First-principles data

* Al1 Cu1 Rh2 in Pmm2: GGA-PBEsol Poisson's ratio (Voigt–Reuss–Hill average) 0.315, isotropic aggregate V<sub>P</sub> 5.967 km/s, shear sound speed (polycrystalline) 3.102 km/s, Debye temperature from elastic constants 438.6 K
* aurostibite (AuSb<sub>2</sub>), under 4 GPa: GGA-PBEsol Poisson's ratio (Voigt–Reuss–Hill average) 0.366, isotropic aggregate V<sub>P</sub> 3.818 km/s, shear sound speed (polycrystalline) 1.755 km/s, Debye temperature from elastic constants 204.9 K; vs experimental value: AuSb2 (Pa-3) at ambient pressure: Debye temperature 152 K (from 197Au recoil-free fraction, Mössbauer recoil-free fraction)
* Cl1 Tl1 in Fm-3m, fixed CsCl cell: GGA-PBEsol (remark: doubtful) Poisson's ratio (Voigt–Reuss–Hill average) 0.288; vs experimental value: unstrained Cl1 Tl1 (Pm-3m): Poisson's ratio 0.33
* WMoIrPt in Pmm2: r²SCAN Poisson's ratio (Voigt–Reuss–Hill average) 0.262, isotropic aggregate V<sub>P</sub> 5.578 km/s, shear sound speed (polycrystalline) 3.166 km/s, Debye temperature from elastic constants 425.2 K
* cubic BaF2 in Fm-3m: GGA-PBEsol Poisson's ratio (Voigt–Reuss–Hill average) 0.317, isotropic aggregate V<sub>P</sub> 4.389 km/s, shear sound speed (polycrystalline) 2.271 km/s, Debye temperature from elastic constants 282.6 K; vs experimental value: Poisson's ratio 0.31 (fluorite), longitudinal speed of sound 4.342 km/s (fluorite, 298 K, Hill average, pulse superposition), transverse speed of sound 2.28 km/s (fluorite, polycrystal), Debye temperature 283 K (cubic)
* zinc-blende AlAs in F-43m, -2.4% biaxial strain in the (110) plane: GGA-PBEsol Poisson's ratio (Voigt–Reuss–Hill average) 0.287, isotropic aggregate V<sub>P</sub> 5.923 km/s, shear sound speed (polycrystalline) 3.235 km/s, Debye temperature from elastic constants 382.7 K; vs experimental value: unstrained AlAs (F-43m): Poisson's ratio 0.27, longitudinal speed of sound 5.7 km/s (approximate, derived from GaAs/AlAs superlattice line frequencies with elastic model, along growth axis, Raman folded acoustic phonons); unstrained AlAs (cubic, F-43m): Debye temperature 417 K (300 K)
* rock-salt PbSe in Fm-3m, under 4 GPa: GGA-PBE Poisson's ratio (Voigt–Reuss–Hill average) 0.288, isotropic aggregate V<sub>P</sub> 3.528 km/s, shear sound speed (polycrystalline) 1.924 km/s, Debye temperature from elastic constants 210.7 K; vs experimental value: PbSe (Fm-3m) at ambient pressure: Poisson's ratio 0.291 (isotropic average of measured elastic constants), Debye temperature 138 K (200 K, calorimetric); PbSe (NaCl type, Fm-3m) at ambient pressure: longitudinal speed of sound 3220 m/s, transverse speed of sound 1760 m/s
* 3C-SiC in F-43m, at 2 GPa: GGA-PBE Poisson's ratio (Voigt–Reuss–Hill average) 0.167, isotropic aggregate V<sub>P</sub> 12.14 km/s, shear sound speed (polycrystalline) 7.682 km/s, Debye temperature from elastic constants 1153 K; vs experimental value: SiC (3C (β), F-43m) at ambient pressure: Poisson's ratio 0.14; SiC (3C, F-43m) at ambient pressure: Debye temperature 1200 K (quoted as acoustic-phonon Debye temperature, approximate); SiC (cubic, F-43m) at ambient pressure: longitudinal speed of sound 11.2 km/s; SiC (phase not stated) at ambient pressure: transverse speed of sound 7.43 km/s (ultrasonic)
* Ga1 N2 Y1 in P-4m2, +1.5% biaxial strain parallel to (110): GGA-PBEsol Poisson's ratio (Voigt–Reuss–Hill average) 0.389, isotropic aggregate V<sub>P</sub> 5.750 km/s, shear sound speed (polycrystalline) 2.453 km/s, Debye temperature from elastic constants 338.1 K
* rock-salt RbF in Fm-3m: GGA-PBEsol Poisson's ratio (Voigt–Reuss–Hill average) 0.286, isotropic aggregate V<sub>P</sub> 3.502 km/s, shear sound speed (polycrystalline) 1.917 km/s, Debye temperature from elastic constants 226.9 K; vs experimental value: Poisson's ratio 0.303 (rock salt, single crystal, 300 K, Hill average from single-crystal constants, ultrasonic pulse), longitudinal speed of sound 3.42 km/s (rock salt, polycrystal), transverse speed of sound 1.82 km/s (rock salt, polycrystal), Debye temperature 216 K (NaCl structure, 298 K, from Debye-Waller factors, X-ray/neutron diffraction or Mossbauer)
* zinc-blende BAs, under 6 GPa: GGA-PBEsol Poisson's ratio (Voigt–Reuss–Hill average) 0.178, isotropic aggregate V<sub>P</sub> 7.983 km/s, shear sound speed (polycrystalline) 4.996 km/s, Debye temperature from elastic constants 694.4 K; vs experimental value: BAs (cubic, F-43m) at ambient pressure: Poisson's ratio 0.22; BAs (zincblende, F-43m) at ambient pressure: Debye temperature 800 K